Calculations on rhombohedral Sr2PI (R-3m) with r2SCAN+rVV10 yield a formation energy of -1.68 eV/atom.

With DFT (LDA), we obtain for triclinic HfSe2I2 (P-1) (remark: doubtful: it includes the strain energy of another functional's geometry) a formation energy of -1.06 eV/atom.

Calculations on monoclinic AgBi2Se4 (C2/m) with r2SCAN+rVV10 yield a formation energy of -0.28 eV/atom.

With DFT-r2SCAN, we obtain for monoclinic CsNa(ClO3)2 (C2/c) a formation energy of -0.75 eV/atom.

With DFT-r2SCAN, we obtain for rhombohedral perovskite BiAlO3 a formation energy of -2.27 eV/atom.

With DFT-r2SCAN, we obtain for cubic AgCo2S4 (Fd-3m) a formation energy of -0.40 eV/atom.

Calculations on Ba3Sb2 (Pnma) with r2SCAN+rVV10 yield a formation energy of -1.30 eV/atom. In experiments on Ba3Sb2 (phase not stated), the formation enthalpy is -175 kcal/mol (298 K).

Calculations on hexagonal Ho5Tl3 (P63/mcm) with DFT-r2SCAN yield a formation energy of -0.44 eV/atom.

With DFT-r2SCAN, we obtain for tetragonal Ti6Rh2Mn3Co (I4mm) a formation energy of -0.47 eV/atom.

Calculations on orthorhombic Ti6Rh5Ga (Immm) with DFT-r2SCAN yield a formation energy of -0.72 eV/atom.

With r2SCAN+rVV10, we obtain for monoclinic Hg2TcI8 (C2/m) a formation energy of -0.23 eV/atom.

Calculations on tetragonal Nb5Te4 (I4/m) with DFT-r2SCAN yield a formation energy of -0.44 eV/atom.

Calculations on monoclinic Cs3La2PaSe6 (C2/m) with r2SCAN+rVV10 yield a formation energy of -1.90 eV/atom.

Calculations on tetragonal ScHf4In5 (P4/mmm) with DFT-r2SCAN yield a formation energy of -0.32 eV/atom.

Calculations on monoclinic SiO2 (C2/m) with DFT-r2SCAN yield a formation energy of -2.73 eV/atom. Experimentally, SiO2 (alpha, P3121) has a formation enthalpy of -910.94 kJ/mol (298 K).

With r2SCAN+rVV10, we obtain for beta-GaSe (P63/mmc) a formation energy of -0.68 eV/atom. When GaSe (P-6m2) is measured, the formation enthalpy is -159 kJ/mol (298 K).

Calculations on trigonal Ba2Al3GaO8 (P3) with DFT-HSE06 yield a formation energy of -2.95 eV/atom.

With DFT (LDA), we obtain for rhombohedral ScInSe2 (R-3m) (remark: doubtful: it includes the strain energy of another functional's geometry) a formation energy of -1.19 eV/atom.

With DFT-r2SCAN, we obtain for Co3ZnC (Pm-3m) a formation energy of 0.11 eV/atom.

With r2SCAN+rVV10, we obtain for trigonal Li3YGa2O6 (P-31m) a formation energy of -2.30 eV/atom.

With r2SCAN+U, we obtain for LaAl3(BO3)4 (R32) a formation energy of -3.15 eV/atom.

With DFT-r2SCAN, we obtain for triclinic Ba3YWAs5 (P-1) a formation energy of -1.11 eV/atom.

With DFT-PBEsol, we obtain for rhombohedral Li4BaAs2 (R-3m) a formation energy of -0.85 eV/atom.

With HSEsol, we obtain for tetragonal Zn2SiTe4 (I-4) a formation energy of -0.36 eV/atom.